First-principles data

Formula & Symmetry & Case & Theory & Remark & Result & lab value \\
\hline
tetragonal Y5Sb4S & I4/m & - & r2SCAN & - & total magnetic moment per atom 0.00 μB per atom & - \\
monoclinic IrPdZn4 & C2/m & - & r2SCAN & - & product of resistivity and electron mean free path along the least favourable axis 14.2 ×10⁻¹⁶ Ω m² & - \\
Al3As2Sb & I-4m2 & +0.75% biaxial strain in the (110) plane & HSE06 & - & computed smallest direct gap 1.820 eV & - \\
MnSc2VO6 & P1 & at 600 K & r2SCAN+U & - & lattice heat conductivity 3.9 W/mK; isotopically pure lattice thermal conductivity 3.9 W/mK; polycrystalline lattice thermal conductivity (100 nm grain size) 3.1 W/mK; phononic thermal diffusivity 1.1 mm²/s; isochoric volumetric heat capacity 3.46 MJ/(m³ K); heat-capacity-weighted mean anharmonic linewidth relative to frequency (%) 4.9 & - \\
triclinic Lu3TaO7 & P-1 & electrons as charge carriers & HSE06+SOC & - & maximum PF/τ at 300 K 9.4 ×10¹⁰ W/(m K² s); maximum PF/τ at 600 K 17 ×10¹⁰ W/(m K² s); maximum PF/τ at 900 K 23 ×10¹⁰ W/(m K² s) & - \\
tetragonal Nb5Si3 (pentaniobium trisilicide) & I4/mcm & - & r2SCAN & - & Nb 4d orbital occupancy per atom 4.3; DOS-weighted average of E − EF over occupied Nb 4d states -2.42 eV; Si 3p orbital occupancy per atom 2.8; DOS-weighted average of E − EF over occupied Si 3p states -3.61 eV & - \\
trigonal GeSiTe3 & P-31m & - & r2SCAN+rVV10 & metallic, and in good metals electrons carry most of the heat & Pugh's ratio B/G 2.37; longitudinal sound velocity 2.95 km/s; transverse sound velocity 1.53 km/s; vm 1.71 km/s; Debye temperature TD 166 K; minimum lattice thermal conductivity 0.35 W/mK & - \\
MnRhPt14 & Amm2 & - & r2SCAN & - & magnitude of the Mn spin magnetic moment with spin-orbit coupling 4.09 μ_B; magnitude of the Rh spin magnetic moment with spin-orbit coupling 0.50 μ_B & - \\
trigonal Zn4B2S6O25 & P-3 & - & r2SCAN & - & square root of the per-axis mean-square displacement (MSD) of Zn at 0 K 0.045 Å; square root of the per-axis mean-square displacement (MSD) of B at 0 K 0.052 Å; square root of the per-axis mean-square displacement (MSD) of S at 0 K 0.041 Å; square root of the per-axis mean-square displacement (MSD) of O at 0 K 0.061 Å & - \\
AuSi3/amorphous ZrO2 & - & - & r2SCAN with HSE06 band edges & a learned potential made the glass; doubtful & Schottky barrier height for holes 4.02 eV & - \\
Ca2Rh5GaP2 & P4/mbm & - & r2SCAN & - & Ca-site Vzz -2.07 ×10²¹ V/m²; quadrupole asymmetry parameter for calcium 0.78; magnitude of e²qQ/h at the Ca site 2.04 MHz; highest Ca NQR frequency 0.408 MHz; Ga-site Vzz 2.53 ×10²¹ V/m²; quadrupole asymmetry parameter for gallium 0.00 & - \\
tetragonal CoSi2 (cobalt disilicide) & I4/mcm & P = 4.5 GPa & HSE06 & - & lowest zone-centre optic mode frequency (negative when imaginary) 204.1 cm^-1 & - \\
cotunnite-type tin(II) chloride & Pnma & - & r2SCAN+rVV10 & - & avg. Bader vol. (Sn) 22.7 Å^3; avg. Bader vol. (Cl) 27.9 Å^3 & - \\
orthorhombic NaCu2NbS4 & Ama2 & - & r2SCAN & - & volume per atom 23.9 Å^3/atom & volume = 23.40 Å³/atom (150 K, diffraction) \\
tetragonal LaHfNbIr2 & I-4m2 & - & r2SCAN & - & bare plasma frequency ωpl 3.86 eV; root mean square (RMS) electron velocity on the Fermi surface 4.87 ×10⁵ m/s; resistivity–mean free path product (ρλ) 16.6 ×10⁻¹⁶ Ω m²; ωp,min 2.57 eV; maximum plasma frequency 4.36 eV; ρλ product along the best axis 13.2 ×10⁻¹⁶ Ω m² & - \\
3R-NbSe2 & R3m & - & r2SCAN+rVV10 & - & square root of the per-axis mean-square displacement (MSD) of Nb at 298 K 0.077 Å; square root of the per-axis mean-square displacement (MSD) of Se at 298 K 0.084 Å & - \\
monoclinic Ga2SeTe2 & Cm & point defect Cd(Ga) (next to 1 Se and 3 Te), 1/12 substitution & PBEsol & - & D(E) averaged from about 0.4 eV below to about 0.4 eV above EF 0.126 states/eV per atom & - \\
monoclinic In2SnSe4 & C2/m & (001) face, terminated by a half-occupied layer of SnSe2 over In & r2SCAN+rVV10 & - & γ_surf 0.42 J m-2 & - \\
monoclinic C12H13N5O5 & P2_1 & - & HSE06 & - & computed minimum vertical gap between the valence and conduction bands 4.02 eV; computed Eg (with SOC) 3.93 eV & - \\
K2NiF4-type Ca2SiO4 & I4/mmm & (001) surface & r2SCAN+U & - & γ_surf 0.90 J m-2 & - \\
LaInO3 & Pm-3m & - & HSE06 & - & volumetric mass density 7.111 g/cm3; ⟨dNN⟩ 2.236 Å; cell parameter a 4.130 Å; average distance from the In site to its 6 nearest neighbors 2.065 Å & - \\
LaGdO3 & Pnma & - & r2SCAN+U ΔSCF, scaled to measurement & - & estimated lowest 4f→5d absorption energy of Ce³⁺ 3.69 eV & - \\
Pt3Ag5 & P4/mmm & - & EAM (force field) & - & elastic constant C44 48.48 GPa; ν_VRH 0.359; isotropic aggregate VP 3.537 km/s; transverse elastic wave velocity in the polycrystal 1.659 km/s; Debye temperature from elastic constants 220.0 K & - \\
rhombohedral PtSSe & R-3m & point defect Rh(Pt), 1/8 substitution & HSE06+D3(BJ) & doubtful: it includes the strain energy of another functional's geometry & substitution energy -0.43 eV & - \\